Simulation summary

* PtS2 (space group R-3m): r²SCAN+rVV10 V/N 19.9 Å³/atom [lab value: PtS2 (P-3m1): volume 18.26 Å³/atom (diffraction)]
* B3 Li3 O9 Sb2 (space group P2_1/c): r²SCANh ε∞ 3.40, minimum optical phonon frequency at q = 0 40 cm-1, highest Γ-point phonon frequency including LO–TO splitting 1445 cm-1